Calculated properties

formula & space group & case & experiment & theory & result \\
\hline
Zn6SSe2Te3 & #6 & - & - & HSE06@PBE & computed smallest direct gap 1.857 eV \\
anatase (TiO2) & - & +2% biaxial strain parallel to (001), zero out-of-plane strain & unstrained TiO2 (anatase, I41/amd): smallest direct gap 3.5 eV & B3LYP & computed smallest direct gap 4.184 eV \\
ZnO & #136 & - & ZnO (hexagonal, P63mc): band gap 3.3 eV & r2SCAN meta-GGA & computed smallest direct gap 1.197 eV \\
Mg4Nb2Se9 & #176 & - & - & GW (G₀W₀@r2SCAN) & computed smallest direct gap 2.004 eV \\
Cs2PbCl6 & P-3m1 & (10-10) surface, 12.6 Å film & - & HSE06 hybrid DFT & computed smallest direct gap 2.881 eV \\
Ga3P2Sb & I-4m2 & - & Ga3P2Sb (alloy, F-43m): band gap 1.7 eV (film, spectroscopic ellipsometry) & DD-PBE0 & computed smallest direct gap 0.849 eV \\
Ag2GaAsSe4 & #82 & - & - & HSE06 hybrid DFT & computed smallest direct gap 1.790 eV; median energy of the optical transitions 4.294 eV \\
Tl2SeCl4Br2 & #139 & biaxially strained by +3% in the (001) plane & - & SCAN & computed smallest direct gap 2.773 eV \\
In3GaPAs3 & Cm & -1% biaxial strain in the (001) plane & - & evGW@r2SCAN & computed smallest direct gap 0.722 eV \\
ZnHfN2 & R-3m & (11-20) surface, 13.2 Å film & - & r2SCAN meta-GGA & computed smallest direct gap 1.777 eV \\
ZnV2O6 & Amm2 & (110) surface, 3.7 Å film & bulk ZnV2O6 (C2/m): smallest direct gap 2.6 eV (powder, diffuse reflectance) & HSE06 hybrid DFT & computed smallest direct gap 4.252 eV \\
B8P6SbAs & #38 & under uniaxial strain of -3.6% in the [001] direction & - & HSE06 hybrid DFT & computed smallest direct gap 1.382 eV; hole mass (harmonic mean over directions) 0.298 m_e; energy relative to the unstrained cell 15.38 meV/atom; uniaxial stress, positive in tension -10.75 GPa \\